Simulation summary

[evGW0] Cs2AgBiBr6 in Fm-3m, on the r2SCAN+rVV10 structure: theoretical direct band gap = 4.02 eV; vs expt.: Cs2AgBiBr6 (Fm-3m): smallest direct gap = 2.5 eV (film, optical absorption)
[r2SCAN meta-GGA] LiTlIrF6 in C2/c: theoretical direct band gap = 0.54 eV
[HSE06 hybrid DFT] ferrous hydroxychloride in C2/m: theoretical direct band gap = 3.19 eV
[HSE06 hybrid DFT] Ca2Hf3S8 in C2/m: theoretical direct band gap = 2.62 eV, theoretical band gap with SOC = 2.43 eV, theoretical minimum vertical band gap in the presence of SOC = 2.59 eV
[HSE06 hybrid DFT] orthorhombic MgSiN2 in Pna21: theoretical direct band gap = 6.01 eV; vs expt.: MgSiN2 (Pna21): smallest direct gap = 6.35 eV (film, optical transmittance)
[HSE06 hybrid DFT] C10H21ClN2O in P21: theoretical direct band gap = 4.03 eV, theoretical band gap with SOC = 4.03 eV
[HSE06 hybrid DFT] ZrSi2O6 in C2/c: theoretical direct band gap = 6.88 eV, theoretical band gap with SOC = 6.79 eV
[HSE06 hybrid DFT] NaNpO4 in Cmmm: theoretical direct band gap = 2.79 eV, theoretical band gap with SOC = 2.46 eV, theoretical minimum vertical band gap in the presence of SOC = 2.53 eV